Within r2SCAN+rVV10, C8H16Au2N8Pt (P-1) is found to have a bulk modulus B of 18 GPa.
BaSr<sub>3</sub>Cu<sub>4</sub>O<sub>6</sub> (#1) was studied in r2SCAN, where its mixing enthalpy with respect to C2/m Ba<sub>2</sub>Cu<sub>2</sub>O<sub>3</sub> and C2/m Sr<sub>2</sub>Cu<sub>2</sub>O<sub>3</sub> equals 5.034 meV/atom.
Ba<sub>2</sub>CeSbO<sub>6</sub> (#12) was studied in r2SCAN+U, where its magnetic moment per atom equals 0.10 μB per atom.
6H-Ba<sub>3</sub>SrTa<sub>2</sub>O<sub>9</sub> was studied in HSE06, where its lattice constant a equals 6.075 Å, its unit-cell edge length c equals 15.52 Å, its D<sub>calc</sub> equals 6.731 g/cm³, its mean nearest-neighbour (NN) spacing equals 2.137 Å and its mean separation ⟨d⟩ between barium and its 6 closest neighbors equals 2.796 Å. In the lab, it shows a = 6.078, c = 15.336 Å (diffraction).